Simulation summary

We ran r2SCAN+D4 on Bi2IBr in C2/m and found that its formation energy is -0.43 eV per atom.
When PdGa in Pm-3m is calculated with r2SCAN meta-GGA, the formation energy is -0.56 eV per atom. As measured, PdGa (P213) has a formation enthalpy of -143.2 kJ/mol (powder, direct synthesis calorimetry).
We ran r2SCAN+U on Cr2Si2O7 in C2/m and found that its formation energy is -2.70 eV per atom.
We ran r2SCAN meta-GGA on Hf2N2S in P63/mmc and found that its formation energy is -2.00 eV per atom.
We ran r2SCAN+U on Nd3FeO6 in Cmc21 and found that its formation energy is -3.25 eV per atom.
When Os5Ir4C in P-6m2 is calculated with r2SCAN meta-GGA, the formation energy is 0.16 eV per atom.
When CsPdAgAs2 in P21/m is calculated with r2SCAN meta-GGA, the formation energy is -0.27 eV per atom.
When Pd2Cd2In in P4/mbm is calculated with r2SCAN meta-GGA, the formation energy is -0.40 eV per atom.
When Tl2MoCl5 in I4/mcm is calculated with r2SCAN+U+rVV10, the formation energy is -1.04 eV per atom.
When RbPbVO4 in P-1 (no spin) is calculated with r2SCAN meta-GGA, the formation energy is -2.18 eV per atom.
We ran GGA-PBEsol on niobium iron antimonide half-Heusler and found that its formation energy is -0.42 eV per atom.
When Zn(HCO2)(OH) in Cc is calculated with r2SCAN meta-GGA, the formation energy is -1.12 eV per atom.
When SrCrAsF in P4/nmm is calculated with r2SCAN meta-GGA, the formation energy is -2.05 eV per atom.
When NaBP2O7 in P21/c is calculated with r2SCAN+rVV10, the formation energy is -2.45 eV per atom.
When TiCoOsGa in F-43m is calculated with r2SCAN meta-GGA, the formation energy is -0.47 eV per atom.
We ran r2SCAN+U on VIBr2 in P-1 and found that its formation energy is -0.90 eV per atom.